DFT (PBEsol) predicts that NiRh (P4/mmm) has a magnetic moment of 0.00 Bohr magnetons per atom.
DFT (PBEsol) gives tetragonal Ca<sub>2</sub>ZnN<sub>2</sub> (I4/mmm, No. 139) a heat of formation of -0.81 eV atom⁻¹. In experiments on it, the formation enthalpy is -379 kJ/mol, or -0.785 eV/atom (298 K, calorimetry).
r2SCAN meta-GGA gives orthorhombic Cs<sub>5</sub>CoCl<sub>4</sub>F<sub>4</sub> (Cmmm, No. 65) a D<sub>calc</sub> of 3.78 g/cm³, a formation energy ΔE<sub>cp</sub> relative to the most competing phases of 28 meV atom⁻¹ and a cohesive energy (E<sub>coh</sub>) of 3.55 eV atom⁻¹.
r2SCAN+rVV10 gives trigonal Sn<sub>2</sub>Ge<sub>5</sub>Te<sub>2</sub>I<sub>10</sub> (P-3m1, No. 164) a heat of formation of -0.30 eV atom⁻¹.
GW (G0W0 from PBE) predicts that NaCl-type KI (under 1 GPa) has a calculated minimum direct energy gap of 6.176 eV. Experiment gives KI (rocksalt, Fm-3m) at ambient pressure a band gap of 6.3 eV (80 K, direct, Γ15(3/2)-Γ1 interband threshold, optical absorption).
r2SCAN+rVV10 predicts that rhombohedral Tl<sub>4</sub>BaTe<sub>3</sub> (R-3m, No. 166) has a magnetic moment of 0.00 Bohr magnetons per atom.
PET-OMAD-S (machine-learned potential) predicts that cubic Li (Im-3m, No. 229) (under 3 GPa) has a volume of 17.0 Å3/atom. In the lab, Li (Im-3m) at ambient pressure shows a volume of 21.05 Å³/atom (20 K, diffraction).
GFN1-xTB (tight binding) gives Al4AsP3 (P-43m) a K<sub>0</sub> of 70 GPa.
r2SCAN meta-GGA gives LiCu3Cl4 (C2) a D<sub>calc</sub> of 3.65 g/cm³ and a cohesive energy (E<sub>coh</sub>) of 3.23 eV atom⁻¹.
r2SCAN+U gives tetragonal Cs<sub>2</sub>UO<sub>4</sub> (I4/mmm, No. 139) a D<sub>calc</sub> of 6.48 g/cm³ and a formation energy ΔE<sub>cp</sub> relative to the most competing phases of -106 meV atom⁻¹. When it is measured, the density is 6.57 g/cm³ (ceramic, 298 K, theoretical density from X-ray lattice parameters, hot-pressed sample, powder XRD).
rev-vdW-DF2 gives alpha-GeTe a volume of 27.6 Å3/atom. Measurements on GeTe (Fm-3m) find a volume of 27.16 Å³/atom (diffraction).
r2SCAN linear response, mean field gives Ba2TiReO6 (R-3m) (transition: Néel) a T_N^MFA (linear response) of 950 K.